* MgO in No. 221, at 16 GPa: rigid-ion Morse (force field) volume 8.3 Å³ per atom [expt.: MgO (Fm-3m) at ambient pressure: volume 9.34 Å³/atom (diffraction)]
* AlN in No. 205: r2SCAN meta-GGA volume 10.0 Å³ per atom [expt.: AlN (P63mc): volume 10.43 Å³/atom (diffraction)]
* Al7NSb6 in I-4m2: HSE06 hybrid DFT volume 25.5 Å³ per atom
* Ti₂InLiO₆ in No. 155: r2SCAN meta-GGA volume 10.5 Å³ per atom